The measured ionization energy of Rb is 4.18 eV.

For Ra, the ionization energy is 5.28 eV.